Computed values

trigonal BaMgO2 [P3121] / r2SCAN, of the electrons alone, at long wavelengths / birefringence 0.021 / refractive index 1.844
rhombohedral scandium carbodiimide [R-3c] / r2SCAN, of the electrons alone, at long wavelengths / birefringence 0.711 / refractive index 2.078
cubic barium indium niobate [Fm-3m] / r2SCANh, of the electrons alone, at long wavelengths / birefringence 0.000 / refractive index 2.082
hexagonal ordered GaSe0.75S0.25 [P63mc] / r2SCAN, of the electrons alone, at long wavelengths / birefringence 0.352 / refractive index 2.557 [experiment: GaSe0.75S0.25 (alloy, P-6m2): refractive index = 2.78 (in the basal plane, 300 K, near-normal reflectance)]
orthorhombic BaCuS3Sc [Cmcm] / r2SCAN, of the electrons alone, at long wavelengths / birefringence 0.275 / refractive index 2.622
rhombohedral KLuO2 [R-3m] / HSE06, of the electrons alone, at long wavelengths / birefringence 0.121 / refractive index 1.800
monoclinic O6Pb2PoTi [C2/m] / HSE06, of the electrons alone, at long wavelengths / birefringence 0.071 / refractive index 2.616
monoclinic BaNbO6Ta [P2/m] / r2SCANh, of the electrons alone, at long wavelengths / birefringence 0.206 / refractive index 2.115